Computed values

crystal; symmetry; method; B0 [GPa]; measured
CrMn2Co; P4/mmm; r2SCAN; 120; -
SnWTi2; P4/mmm, #123; r2SCAN; 166; -
β-pentalithium aluminate; -; r2SCAN; 87; -
VLiOF3; P21, #4; r2SCAN+U; 44; -
Ni5Ge2; P63cm, #185; r2SCAN; 197; -
chalcopyrite copper indium ditelluride; -; PET-OMAD-S+D3(BJ) (machine-learned potential); 55; bulk modulus = 45 GPa (at room temperature)
SrAl2O4 (strontium monoaluminate); P63, #173; r2SCAN; 88; -
Ga4Pd3RhCa2; P-4m2, #115; r2SCAN; 101; -
FeSc2AlO6; P31m; r2SCAN+U; 193; -
Tutton salt Tl2Mn(SO4)2·6H2O; -; r2SCAN+U+rVV10; 30; -
MnCoMgO4; P2/m, #10; r2SCAN+U; 140; -
Au2Y3La2; C2/m, #12; r2SCAN; 51; -